DFT results

Formula & Space group & Functional & Isochoric heat capacity (50 K) [J/(mol K)] & Isochoric heat capacity (100 K) [J/(mol K)] & Isochoric heat capacity (200 K) [J/(mol K)] & Isochoric heat capacity (298 K) [J/(mol K)] & Isochoric heat capacity (600 K) [J/(mol K)] & Isochoric heat capacity (1000 K) [J/(mol K)] & lab value \\
\hline
Y2Si2O7 & P21/m & DFT-r2SCAN & 22 & 74 & 146 & 188 & 242 & 262 & - \\
BaPt$_2$O$_6$ (barium platinum oxide) & P-31m, #162 & DFT-r2SCAN & 39.6 & 78.3 & 135.9 & 171.0 & 207.9 & 218.7 & - \\
Cs$_3$CoCl$_5$ (cesium cobalt chloride) & I4/mcm, #140 & r²SCAN+U+rVV10 & 124.2 & 176.4 & 207.0 & 216.0 & 222.3 & 224.1 & - \\
β-Sr2SiO4 & P21/c & DFT-r2SCAN & 27.3 & 67.2 & 108.5 & 130.9 & 158.9 & 168.0 & heat capacity = 134.3 J/(mol K) (298.15 K, evaluated compilation) \\
YFe$_2$Si$_2$ (yttrium iron silicide) & I4/mmm, #139 & DFT-r2SCAN & 18.0 & 56.5 & 96.5 & 110.0 & 121.0 & 123.5 & - \\
zinc azide (Zn(N$_3$)$_2$) & P2$_1$/c, #14 & r²SCAN+rVV10 & 32.9 & 63.7 & 96.6 & 115.5 & 142.8 & 158.2 & - \\
CrSbSe$_4$ & C2/m, #12 & r²SCAN+rVV10 & 46.2 & 99.6 & 133.2 & 142.2 & 147.6 & 148.8 & - \\
GaAlSb$_2$ (gallium aluminum antimonide) & P-4m2, #115 & r²SCAN+rVV10 & 33.2 & 61.6 & 85.6 & 92.8 & 98.0 & 99.2 & - \\